Q: What does r2SCAN give for Ba8Ni2Cu (C2/m)?
A: The energy above the hull (EAH) is 104 meV/atom, the cohesive energy is 2.59 eV per atom, the Fermi-level density of states is 0.65 per eV per atom, the unrenormalised electronic heat capacity coefficient is 16.9 mJ/(mol K²) and the ρ is 4.04 g/cm^3.

Q: What does PBEsol+DMFT give for SrVCoP2 (I-4m2)?
A: The electronic heat capacity coefficient is 19.190 mJ/(mol K²).

Q: What does PBEsol+DMFT give for kotulskite (PdTe) (P63/mmc)?
A: The electronic heat capacity coefficient is 2.524 mJ/(mol K²).
Measurements on it find a Sommerfeld coefficient of 6.3 mJ/(mol K²) (below 10 K, from the heat capacity, on a polycrystal).

Task: estimate the r2SCAN result for Zr₂InAl₂ intermetallic (P4/mbm, tetragonal).
Answer: energy above the hull (EAH) 99 meV/atom, cohesive energy 4.63 eV per atom, Fermi-level density of states 0.40 per eV per atom, unrenormalised electronic heat capacity coefficient 4.70 mJ/(mol K²) and ρ 5.85 g/cm^3

Q: What does r2SCAN+U give for the iron gallium ruthenium oxide FeGaRuO₆ (P3̄1c, trigonal)?
A: The energy above the hull (EAH) is 100 meV/atom, the Fermi-level density of states is 0.25 per eV per atom, the unrenormalised electronic heat capacity coefficient is 5.22 mJ/(mol K²) and the ρ is 5.82 g/cm^3.

Q: What does r2SCAN give for the sodium lithium antimonide NaLi₂Sb (Fm3̄m, cubic)?
A: The constant-volume heat capacity at 50 K is 26.0 J/(mol K), the constant-volume heat capacity at 100 K is 54.4 J/(mol K), the constant-volume heat capacity at 200 K is 82.0 J/(mol K), the constant-volume heat capacity at 298 K is 90.8 J/(mol K), the constant-volume heat capacity at 600 K is 97.6 J/(mol K) and the constant-volume heat capacity at 1000 K is 98.8 J/(mol K).

Q: What does r2SCAN give for Sc₆CuIn₅ intermetallic (Cmmm, orthorhombic)?
A: The energy above the hull (EAH) is 48 meV/atom, the cohesive energy is 3.81 eV per atom, the Fermi-level density of states is 0.53 per eV per atom, the unrenormalised electronic heat capacity coefficient is 14.9 mJ/(mol K²) and the ρ is 5.86 g/cm^3.

Q: What does PBEsol+DMFT give for Co₅Al₂In intermetallic (I4/mmm, tetragonal)?
A: The electronic heat capacity coefficient is 110.56 mJ/(mol K²).

Q: What does r2SCAN+U give for the calcium magnesium nickel oxide CaMg₆NiO₈ (P4/mmm, tetragonal)?
A: The constant-volume heat capacity at 50 K is 13 J/(mol K), the constant-volume heat capacity at 100 K is 90 J/(mol K), the constant-volume heat capacity at 200 K is 237 J/(mol K), the constant-volume heat capacity at 298 K is 307 J/(mol K), the constant-volume heat capacity at 600 K is 373 J/(mol K) and the constant-volume heat capacity at 1000 K is 389 J/(mol K).

Task: estimate the r2SCAN+rVV10 result for a-Ti₀.₅₃Ta₀.₃₆Al₀.₁₁O₂.₁₂₅ (remark: a learned potential made the glass).
Answer: vibrational entropy at 300 K 2.19 k_B per atom and zero-point energy 75.3 meV/atom

Q: What does r2SCAN give for YZn3Ga2 (C2/m)?
A: The energy above the hull (EAH) is 60 meV/atom, the cohesive energy is 2.75 eV per atom, the Fermi-level density of states is 0.20 per eV per atom, the unrenormalised electronic heat capacity coefficient is 2.82 mJ/(mol K²) and the ρ is 6.68 g/cm^3.

Task: estimate the r2SCAN result for TiRh₅Ga₂ intermetallic (I4/mmm, tetragonal).
Answer: energy above the hull (EAH) 31 meV/atom, cohesive energy 5.36 eV per atom, Fermi-level density of states 0.65 per eV per atom, unrenormalised electronic heat capacity coefficient 12.32 mJ/(mol K²) and ρ 10.57 g/cm^3

Q: What does PBEsol+DMFT give for HfTiAl2 (P4/mmm) (+4.5% shear strain between [001] and [110])?
A: The electronic heat capacity coefficient is 9.308 mJ/(mol K²).

Task: estimate the PBEsol+DMFT result for Sc₃Pd₂Zn intermetallic (P4/mmm, tetragonal).
Answer: electronic heat capacity coefficient 9.336 mJ/(mol K²)

Q: What does self-consistent phonons (a learned potential corrected by r2SCAN+rVV10, on DFT's structure as the potential relaxed it when warm) give for orthorhombic InS (Pnnm, orthorhombic)?
A: The dynamical stabilization temperature (SCPH, r2SCAN-corrected potential) is 0.0 K, the anharmonicity score at 600 K for classical nuclei from SCPH with an r²SCAN-corrected ML potential is 0.33, the static frequency of the softest cell-doubling mode at 600 K (SCPH, r2SCAN-corrected potential) is 28 cm⁻¹, the static frequency of the lowest-lying zone-centre optic mode at 600 K by SCPH with an interatomic potential corrected to the r2SCAN level is 40 cm⁻¹, the lowest static phonon frequency in the supercell at 600 K (SCPH, r2SCAN-corrected potential) is 28 cm⁻¹ and the vibrational entropy at 600 K from SCPH with an r2SCAN-corrected machine-learning potential is 103.4 J/(mol K).

Task: estimate the PBEsol+DMFT result for the (110) surface plane of palladium nickel antimonide PdNiSb (F4̄3m, cubic) (slab thickness = 6.2 Å).
Answer: electronic heat capacity coefficient 9.159 mJ/(mol K²)